{"formula": "orthorhombic Pt3Rh2Sn", "sg": "Fddd", "xc": "DFT-HSE06", "calculated E_g [eV]": 0.00}
{"formula": "rhombohedral Ag2Al7Ca3", "sg": "R-3m", "xc": "DFT-r2SCAN", "cell volume per atom [A^3/atom]": 20.2, "measured": "volume 20.31 Å³/atom (diffraction)"}
{"formula": "Yb/Ga2AsSb(110) contact", "xc": "r²SCAN with HSE06 band edges", "remark": "this method failed a lab check: a barrier's change between two contacts on one III–V crystal; this method failed a lab check: a barrier's change between two nitrides or other such compounds on Si or Ge", "electron Schottky barrier [eV]": 0.12, "hole Schottky barrier [eV]": 0.29}
{"formula": "monoclinic Ca2MnO6Sb", "sg": "P21/m", "case": "neutral Sb vacancy defect, Sb-rich limit", "xc": "r²SCAN+U", "ΔM_net [μ_B]": 1}
{"formula": "monoclinic F2Mg3O12Ta4", "sg": "C2/c", "xc": "DFT-r2SCAN", "cell volume per atom [A^3/atom]": 11.4}
{"formula": "hexagonal GeSb3Zr5", "sg": "P63/mcm", "xc": "DFT-r2SCAN", "unscreened plasma energy of the conduction electrons [eV]": 2.76, "minimum principal-axis bare plasma energy ħω_p,min [eV]": 2.47, "lowest plasmon energy [eV]": 17.64, "plasmonic figure of merit −ε′/ε″ at 633 nm": 0.13, "solar absorptance α_s (opaque) [%]": 43, "daylight transmission at 10 nm thickness [%]": 29}
{"formula": "Sr2Rh3O8", "sg": "C2/m", "xc": "DFT-r2SCAN", "m_e*[010] [m0]": 3.3, "electron effective mass m_e* at 8° from the (001) normal [m0]": 5.2, "m_e* at 8° from a [m0]": 18}
{"formula": "(011) orthorhombic TiW3 surface", "sg": "Immm", "case": "terminated by W over W and W", "xc": "DFT-r2SCAN", "workfunction [eV]": 4.07}
{"formula": "tetragonal BCu2InSe4", "sg": "I-4", "xc": "r²SCAN shifted to the HSE06 gap", "n_o(589 nm)": 3.24, "refractive index n_c at 589 nm": 3.29}
{"formula": "orthorhombic GdIrSi", "sg": "Pnma", "xc": "DFT-r2SCAN", "mean Bader charge on gadolinium atoms [e]": 1.52, "mean Bader charge on iridium atoms [e]": -1.67, "mean Bader charge on silicon atoms [e]": 0.15}
{"formula": "tetragonal MnO6Sr2Ti", "sg": "P4/mmm", "xc": "r²SCAN+U", "lattice vibrational free energy at 50 K [meV/atom]": 61, "lattice vibrational free energy at 100 K [meV/atom]": 60, "lattice vibrational free energy at 200 K [meV/atom]": 51, "lattice vibrational free energy at 298 K [meV/atom]": 34, "lattice vibrational free energy at 600 K [meV/atom]": -56, "lattice vibrational free energy at 1000 K [meV/atom]": -231}
{"formula": "UPu2N4", "sg": "Pbam", "xc": "DFT-r2SCAN", "cell volume per atom [A^3/atom]": 14.8}
{"formula": "rhombohedral silica", "sg": "R-3c", "xc": "DFT-r2SCAN", "highest Γ-point phonon frequency without LO–TO splitting [cm^-1]": 1214, "fraction of the full-spectrum IR intensity in the strongest line between 770 and 1250 cm⁻¹ [%]": 48, "IR intensity of the strongest mode between 770 and 1250 cm⁻¹ [km/mol per formula unit]": 1272, "total IR intensity per unit volume between 770 and 1250 cm⁻¹ [km/mol per Å³]": 56.51, "frequency of the most intense IR-active phonon from 770 to 1250 cm⁻¹ [cm^-1]": 1075, "measured": "SiO2 (rutile (stishovite), P42/mnm): highest zone-centre phonon 967 cm⁻¹ (Raman scattering)"}
{"formula": "monoclinic CdCl8PbSr2", "sg": "P2/m", "xc": "r²SCAN+SOC", "spin splitting of the valence band [meV]": 0.00, "α (VB spin splitting) [eV Å]": 0.00, "conduction band spin-splitting energy [meV]": 0.00, "spin-splitting strength α in the conduction band [eV Å]": 0.00}
{"formula": "cubic Ca4O13Sc6", "sg": "I-43m", "xc": "DFT-PBEsol", "ε(0)": 7.0}
{"formula": "Ce2RuAl", "sg": "P63cm", "xc": "DFT-r2SCAN", "bulk modulus B [GPa]": 52.4}